Calculated properties

[r2SCAN meta-GGA] CaAlNpO6 (P-31c): effective hole mass parallel to the ab plane = 4.1 m₀, hole effective mass along the c axis = 3.1 m₀
[r2SCAN meta-GGA] Sc₂Pt₂Zn (P4/mbm): average Bader volume of Sc = 10.5 Å^3, average Bader volume of Pt = 26.0 Å^3, average Bader volume of Zn = 18.1 Å^3
[HSE06 hybrid DFT] Cd₂Sn₂AsP₃ (C2): calculated band gap = 0.92 eV
[r2SCAN meta-GGA] FeRh₇Be₄Al₄ (P4̄3m): average volume per atom = 12.0 A^3/atom
[r2SCAN+rVV10] KSb₂Se₄ (0 0 1) (P1̄), Sb termination above Se: tensile surface stress τ averaged over in-plane directions = 0.4 N/m
[r2SCAN meta-GGA] Mn₆Si₂B (P6̄2m): calculated band gap = 0.00 eV
[r2SCAN+rVV10] K₃PrEr₂Se₆ (C2/m): average partial charge on potassium by Bader partitioning = 0.80 e, average partial charge on praseodymium by Bader partitioning = 1.90 e, average partial charge on erbium by Bader partitioning = 1.91 e, average partial charge on selenium by Bader partitioning = -1.35 e
[r2SCAN meta-GGA] LiTa₃O₈ (C2/c), at 300 kelvin: lattice thermal conductivity κ_L = 3.4 W/(m·K), lattice thermal conductivity without isotope scattering = 3.4 W/(m·K), lattice thermal conductivity including grain-boundary scattering (100 nm grains) = 2.6 W/(m·K), lattice thermal diffusivity = 1.2 mm²/s, C_V/V = 2.71 MJ/(m³ K), anharmonic phonon line width in % of frequency (heat-capacity-weighted average) = 3.3
[HSE06 hybrid DFT] chalcopyrite CdGeAs2 (I-42d): calculated min. direct gap = 0.44 eV, D_calc = 5.49 g/cm3, signed distance to the hull of all other phases (positive above) = -24 meV per atom; vs experiment: band gap 0.53 eV, density 5.6 g/cm³ (crystalline state)
[r2SCAN+rVV10 with HSE06 band edges] Al₂Te₅ (C2/m), Se on the Te site (Se_Te), Wyckoff 4i, x = 0.18, y = 0, z = 0.61, growth conditions giving the defect its lowest formation energy: formation energy E_f of the defect with charge +2 for a Fermi level at the top of the valence band = 0.67 eV, formation energy E_f of the defect with charge 0 for a Fermi level at the top of the valence band = 0.13 eV
[r2SCAN meta-GGA] LaPt₂In₂ (I4/mmm): B_0 = 110 GPa
[r2SCAN+rVV10] La₅Sb₃Br (P6₃/mcm): average partial charge on lanthanum by Bader partitioning = 1.20 e, average partial charge on antimony by Bader partitioning = -1.73 e, average partial charge on bromine by Bader partitioning = -0.83 e
[r2SCAN meta-GGA] Mg₂InSbSe₂ (Imm2): average volume per atom = 29.6 A^3/atom
[r2SCAN meta-GGA] GaSbTe (Pnma), (001) surface: surface energy = 0.30 J/m²
[r2SCAN+rVV10] calcium zirconate (010) (Pnma) on a lead titanate (100) (Pm3̄m) substrate: work of separation = 3.04 J/m², shortest interatomic distance across the interface = 1.92 angstrom, interface dipole = -1.81 eV
[HISS+SOC] Sr2CuInO3Se (P4/nmm), on the lattice of Sr2CuInO3S: calculated band gap = 2.53 eV; vs experiment: unstrained Sr2CuInO3Se (P4/nmm): band gap 1.88 eV (powder, diffuse reflectance)